Calculated properties

r²SCAN+rVV10 gives NaSmS2 [R-3m] (remark: 4f moments left out) a net spin moment of 0.0 Bohr magnetons per atom.
r²SCAN gives CrTi5N6 [C2/m] a net spin moment of 0.0 Bohr magnetons per atom.
r²SCAN+U gives orthorhombic Ho3CoO6 [Cmc2_1, no. 36] (remark: 4f moments left out) a net spin moment of 0.4 Bohr magnetons per atom.
HISS gives MnGa [P213] a net spin moment of 2.1 Bohr magnetons per atom.
r²SCAN predicts that orthorhombic La2Ir2O7 [Imma, no. 74] has a net spin moment of 0.0 Bohr magnetons per atom.
r²SCAN+U gives trigonal Ba3MnFe2O8 [P-3m1, no. 164] a net spin moment of 0.0 Bohr magnetons per atom.
r²SCAN+rVV10 gives triclinic CuIBr5 [P-1, no. 2] a net spin moment of 0.0 Bohr magnetons per atom.
r²SCAN+rVV10 gives orthorhombic CaAg2GeSe4 [I222, no. 23] a net spin moment of 0.0 Bohr magnetons per atom.
r²SCAN predicts that cubic Sc4FeGa12 [Im-3m, no. 229] has a net spin moment of 0.1 Bohr magnetons per atom.
r²SCAN gives orthorhombic WNiIr2 [Pmmm, no. 47] a net spin moment of 0.1 Bohr magnetons per atom.
r²SCANh predicts that trigonal SrMg2Bi2 [P-3m1, no. 164] has a net spin moment of 0.0 Bohr magnetons per atom.
r²SCAN+U gives orthorhombic CeNb2VO8 [Cmmm, no. 65] a net spin moment of 0.2 Bohr magnetons per atom.
r²SCAN+U gives triclinic NiHf11O24 [P-1, no. 2] a net spin moment of 0.0 Bohr magnetons per atom.
In the lab, MnNi2In0.5Ga0.5 (alloy, Fm-3m) shows a saturation moment per atom of 1.034 μB (6 K, SQUID magnetometry). r²SCAN gives tetragonal ordered MnNi2In0.5Ga0.5 [P4/mmm, no. 123] a net spin moment of 1.2 Bohr magnetons per atom.
r²SCAN predicts that hexagonal Hf4Al4C5 [P-6m2, no. 187] has a net spin moment of 0.0 Bohr magnetons per atom.
HSE06 gives monoclinic Zn2HfO4 [C2/m, no. 12] a net spin moment of 0.0 Bohr magnetons per atom.
r²SCAN predicts that tetragonal Pd4Pt [I4/m, no. 87] has a net spin moment of 0.4 Bohr magnetons per atom.
r²SCAN+rVV10 gives K2NpPuS4 [P2/m] a net spin moment of 1.1 Bohr magnetons per atom.
r²SCAN predicts that rhombohedral UVC2 [R-3m, no. 166] has a net spin moment of 0.0 Bohr magnetons per atom.
r²SCAN+U gives rhombohedral Na6PuO6 [R-3, no. 148] a net spin moment of 0.2 Bohr magnetons per atom.
r²SCAN gives orthorhombic InRuO3 [Pnma, no. 62] (on the lattice of YRuO3) a net spin moment of 0.2 Bohr magnetons per atom.
r²SCAN predicts that tetragonal VFe5Al4 [P4/mmm, no. 123] has a net spin moment of 0.3 Bohr magnetons per atom.
PBEsol gives monoclinic Sc5O2 [C2/m, no. 12] a net spin moment of 0.0 Bohr magnetons per atom.
r²SCAN predicts that Ca9In3O2 [C2/m] has a net spin moment of 0.0 Bohr magnetons per atom.
r²SCAN+U+rVV10 predicts that triclinic RbFeBr3 [P-1, no. 2] has a net spin moment of 0.0 Bohr magnetons per atom.
r²SCAN predicts that the (110) surface of FeCo5 [P4/mmm] (6.9 Å film) has a net spin moment of 2.0 Bohr magnetons per atom.
PBEsol gives FeCuAl [P4/nmm] (spins parallel) a net spin moment of 0.6 Bohr magnetons per atom.
r²SCAN+rVV10 predicts that monoclinic Am2I5 [P2_1/m, no. 11] has a net spin moment of 1.9 Bohr magnetons per atom.
r²SCAN gives rhombohedral Li4Pa3HfSe8 [R-3m, no. 166] a net spin moment of 0.0 Bohr magnetons per atom.
r²SCAN+U+rVV10 predicts that monoclinic Tl2Mn2Cl7 [C2/m, no. 12] has a net spin moment of 0.0 Bohr magnetons per atom.
r²SCAN gives tetragonal Nb2MnRu3 [P4/mmm, no. 123] (remark: not the ground state) a net spin moment of 0.8 Bohr magnetons per atom.
r²SCAN+rVV10 gives triclinic C12H8MnN10 [P-1, no. 2] a net spin moment of 0.0 Bohr magnetons per atom.